Crystal & Space group & Case & Theory & Remark & Result & experimental value \\
\hline
CoNiCu$_{2}$ & R$\bar{3}$m & - & DFT-PBEsol & - & DOS near E$_{F}$ (about ±0.2 eV) 0.932 states/eV per atom; average Fermi velocity 3.150 10⁵ m/s; spin polarization P close to the Fermi level -53.39 %; isotropic shear modulus μ (Hill approximation) 83.79 GPa; aggregate Young's modulus Y (VRH) 220.6 GPa; elastic constant C$_{11}$ 354.2 GPa & - \\
AuBr$_{3}$ & R$\bar{3}$m & - & DFT (LDA) & - & DOS near E$_{F}$ (about ±0.2 eV) 0.472 states/eV per atom; average Fermi velocity 2.448 10⁵ m/s & - \\
PdNi$_{4}$Ag & F$\bar{4}$3m & in the unit cell of PdCu$_{4}$Ag & DFT (r2SCAN) & doubtful & DOS near E$_{F}$ (about ±0.2 eV) 1.041 states/eV per atom; spin polarization P close to the Fermi level -68.66 %; largest atomic spin magnetic moment 0.660 μ_B & - \\
β-Nb$_{2}$C & P$\bar{3}$1m & uniaxial strain ∥ [11$\bar{2}$0]: -2% & DFT (LDA) & - & DOS near E$_{F}$ (about ±0.2 eV) 0.455 states/eV per atom & - \\
Rh3Al & I4/mmm & - & SCAN & - & DOS near E$_{F}$ (about ±0.2 eV) 0.685 states/eV per atom; average Fermi velocity 2.534 10⁵ m/s & - \\
hcp Ni & - & under +0.75% shear between [0001] and [1$\bar{1}$00] & rMS-RPBEl & - & DOS near E$_{F}$ (about ±0.2 eV) 1.200 states/eV per atom; average Fermi velocity 3.322 10⁵ m/s; spin polarization P close to the Fermi level -73.19 %; largest atomic spin magnetic moment 0.714 μ_B; strain-induced change in total energy 0.128 meV/atom; τ$_{shear}$ 0.555 GPa & unstrained Ni (fcc, Fm-3m): ordered moment = 0.6 μB (for Ni, 0 K, neutron diffraction) \\
CoNiCu3Al5 & P4mm & (110) surface, 4.1 Å film & DFT (r2SCAN) & - & DOS near E$_{F}$ (about ±0.2 eV) 0.399 states/eV per atom; largest atomic spin magnetic moment 1.347 μ_B & - \\
ScIrGa$_{2}$ & Cmcm & under an applied pressure of 1.5 GPa & hybrid DFT (HSE06) & - & DOS near E$_{F}$ (about ±0.2 eV) 0.457 states/eV per atom & - \\
Ir$_{2}$Al$_{3}$ & I4/mmm & - & WC & - & DOS near E$_{F}$ (about ±0.2 eV) 0.601 states/eV per atom & - \\
Zr$_{3}$As$_{2}$ & - & (001) slab, about 10 Å thick, with tantalum in place of the outermost zirconium & HLE17 & - & DOS near E$_{F}$ (about ±0.2 eV) 0.805 states/eV per atom & - \\
MnO & P6$_{3}$mc & - & DFT (r2SCAN) & not the ground state & DOS near E$_{F}$ (about ±0.2 eV) 0.056 states/eV per atom; spin polarization P close to the Fermi level 100 %; largest atomic spin magnetic moment 4.254 μ_B & MnO (rocksalt with rhombohedral distortion below the Neel temperature, Fm-3m): ordered moment = 4.892 μB (for Mn) \\
Ca2PtAu & Amm2 & (010) surface, 7.8 Å film & r2SCAN+D3(BJ)-ATM & - & DOS near E$_{F}$ (about ±0.2 eV) 0.359 states/eV per atom & - \\